Simulation summary

With r2SCAN+rVV10, we obtain for Sn₆SbAs₂Te₃ (space group C2/m, No. 12) a plasma frequency of 5.35 eV, a rms Fermi velocity of 7.58 ×10⁵ m/s, a resistivity times mean free path of 14.4 ×10⁻¹⁶ Ω m², a lowest plasma frequency of 4.93 eV, a highest plasma frequency of 5.63 eV and a resistivity times mean free path along best axis of 13.3 ×10⁻¹⁶ Ω m².
Calculations on WMoSiGe₃ (space group Cm, No. 8) with PET-OMAD-S (machine-learned potential) yield a bulk modulus of 185 GPa.
With r2SCAN+rVV10 with HSE06 band edges, we obtain for V(Bi) in Ba₂BiInSe₅ (space group Cmc2₁, No. 36) (remark: further charges may be stable) a zero phonon line (electron capture at charge -2) of 0.85 eV, a relaxation energy (electron capture at charge -2) of 0.70 eV, a mean phonon energy (electron capture at charge -2) of 11 meV, a lower bound on the Huang Rhys factor (electron capture at charge -2) of 65.1 and a classical barrier to nonradiative capture (electron capture at charge -2) of 0.01 eV.
Calculations on TaWAs₂ (space group P2₁/c, No. 14) (m/n superlattice, m = 2, n = 2) with PBEsol yield a formation energy of -0.3 eV/atom.
With r2SCAN, we obtain for SnGeSiO₆ (space group P312, No. 149) a shear modulus of 144 GPa, a Young's modulus of 362 GPa, a Poisson ratio of 0.26, a density of 6.06 g/cm³, a hydrostatic bulk modulus of 245 GPa and a universal anisotropy index of 0.15.
With r2SCAN, we obtain for Y₈NSe₄S₃ (space group R-3m, No. 166) a plasma frequency of 2.82 eV, a rms Fermi velocity of 4.17 ×10⁵ m/s, a resistivity times mean free path of 29.4 ×10⁻¹⁶ Ω m², a lowest plasma frequency of 2.28 eV, a highest plasma frequency of 3.05 eV and a resistivity times mean free path along best axis of 26.0 ×10⁻¹⁶ Ω m².
Calculations on MgAgGa₆ (space group Cmmm, No. 65) with r2SCAN yield a unscreened plasma energy of free electrons of 8.70 eV, a least unscreened plasma energy over polarisations of 8.51 eV, a lowest plasmon of 13.03 eV, a plasmonic quality −ε1/ε2 at 633 nm of 2.4, a sunlight absorbed by an opaque piece of 11 % and a daylight through a 10 nm film of 12 %.
With r2SCAN, we obtain for Mg₂PdH₄ (space group C2/c, No. 15) a mean Bader charge (Mg) of 1.66 e, a mean Bader charge (Pd) of -1.01 e and a mean Bader charge (H) of -0.58 e.
With a learned potential, harmonic, on a structure that the potential relaxed and DFT didn't, we obtain for Na₂Pd₅AuHg₁₀ (space group Immm, No. 71) (element: Na) a lowest optical phonon at Γ (negative if imaginary) by a learned potential of 27 cm⁻¹, a highest phonon at Γ without the LO shift by a learned potential of 226 cm⁻¹, a lowest phonon among the waves that double the cell (negative if imaginary) by a learned potential of 9 cm⁻¹, a most imaginary phonon (negative, or 0 if there is none) by a learned potential of 0 cm⁻¹, a top of the phonon spectrum by a learned potential of 226 cm⁻¹ and a mean phonon frequency by a learned potential of 93 cm⁻¹.
Calculations on BaCa₂AgF₈ (space group P-1, No. 2) with r2SCAN yield a magnetisation of 0.064 T.
With r2SCAN+U shifted to the HSE06 gap, we obtain for La₂CoGeO₆ (space group P2₁/c, No. 14) a refractive index at long wavelengths of 2.07, an electronic permittivity of 4.30, a refractive index at 589 nm of 2.11, a birefringence at long wavelengths of 0.024, a birefringence at 589 nm of 0.026 and a Abbe number of 40.
Calculations on Lu₃Y₁₃O₂₄ (space group C2, No. 5) with r2SCAN yield a nearest neighbours (Lu–O) of 2.20 Å and a nearest neighbours (Y–O) of 2.24 Å.
Calculations on HfMoCr₄ (space group F-43m, No. 216) with r2SCAN yield a plasma frequency of 3.99 eV, a rms Fermi velocity of 3.05 ×10⁵ m/s and a resistivity times mean free path of 10.2 ×10⁻¹⁶ Ω m².
Calculations on Hᵢ in CaY₂S₄ (space group Pnma, No. 62) (at the chemical potential limit most favorable to the defect) with r2SCAN with HSE06 band edges yield a formation energy with Fermi level at valence band top (charge +1) of -0.07 eV and a formation energy with Fermi level at valence band top (charge -1) of 3.74 eV.
Calculations on V(O) in LaSbO₄ (space group P2₁/c, No. 14) (4e (0.09, 0.12, 0.33)) with r2SCAN with HSE06 band edges (remark: further charges may be stable) yield an emission width at 300 K (hole capture at charge +1) of 0.75 eV.
Calculations on CuPd (110) on a N-terminated Ta₂N (11−21) substrate with r2SCAN+rVV10 (remark: this method failed its lab check) yield a work of separation of 2.67 J/m², a work of adhesion (at most twice the metal's surface energy) of 2.67 J/m² and a contact angle of 68 degrees.
With r2SCAN, we obtain for Y6SnSe2S3 (space group C2/m) an interband ε2 (3 eV) of 6.1 and an interband ε2 (5 eV) of 5.1.
In the lab, FeGe2 (I4/mcm) shows a band gap of 0 eV (metallic, no gap). With PBEsol+DMFT, we obtain for FeGe2 (space group I4/mcm) a calculated band gap of 0.0 eV.
Calculations on Na₂PaHfTe₄ (space group P2/m, No. 10) with r2SCAN+rVV10 yield a site moments (Pa) of 1.35 μB and a site moments (Hf) of 0.44 μB.
Calculations on RbIn₅S₈ (space group C2/m, No. 12) with r2SCAN yield a highest polar longitudinal frequency of 359 cm-1.
Calculations on ZrIrIn₅ (space group P4/mmm, No. 123) with r2SCAN yield a states at the Fermi level of 0.42 per eV per atom.
Calculations on BaZn₃ (space group Pmmn, No. 59) with r2SCAN yield a states at the Fermi level of 0.58 per eV per atom.
With r2SCAN, we obtain for neutral V(Cu) in CuInSn (space group R-3m, No. 166) (cell size N_atoms = 24) a density of states within about 0.4 eV of the Fermi level of 0.377 states/eV per atom.
Calculations on Hᵢ in La₄N₂Se₃ (space group C2/c, No. 15) with DD-RSH-CAM yield a transition level above valence band (+1/-1) of 2.17 eV and a transition level below conduction band (+1/-1) of 0.43 eV.
Calculations on electron transport in Zn(N₃)₂ (space group C2, No. 5) with r2SCAN + SOC yield a highest power factor over relaxation time (300 K) of 11 ×10¹⁰ W/(m K² s), a highest power factor over relaxation time (600 K) of 17 ×10¹⁰ W/(m K² s) and a highest power factor over relaxation time (900 K) of 19 ×10¹⁰ W/(m K² s).
With r2SCAN+rVV10, we obtain for Ca2Zn3Ga5 (space group P-4m2) a density of 5.57 g/cm³, an energy above competing phases of -3 meV/atom, a cohesive energy of 2.89 eV/atom and a states at Fermi level of 0.27 per eV per atom.
Calculations on Tl₂HfBr₆ (space group R-3, No. 148) with r2SCAN+rVV10 yield an energy above hull of 0.0 meV/atom, a cohesive energy of 3.61 eV/atom, a density of 6.25 g/cm³ and a formation energy with spin-orbit coupling of -1.313 eV/atom.
Calculations on Na₃SbTe₃ (space group P2₁3, No. 198) with r2SCAN yield a bulk modulus of 16 GPa.
Calculations on ThMoC₂ (0 0 1) (space group Pnma, No. 62) with r2SCAN yield a work function of 3.9 eV.
Calculations on Ba₂InO₄ (space group I4/mmm, No. 139) with r2SCAN yield a shear modulus of 42.7 GPa, a Young's modulus of 111 GPa, a Poisson ratio of 0.31, a density of 6.35 g/cm³, a hydrostatic bulk modulus of 96.2 GPa and a universal anisotropy index of 0.37.
With r2SCAN+rVV10, we obtain for rhombohedral CsGeBr₃ (space group R3m, No. 160) an energy above hull of 0.0 meV/atom, a cohesive energy of 3.10 eV/atom and a density of 4.24 g/cm³.
Calculations on C₁₆H₂₈Cl₂N₄PdS₂ (space group P-1, No. 2) with r2SCAN+rVV10 yield a bulk modulus of 12 GPa.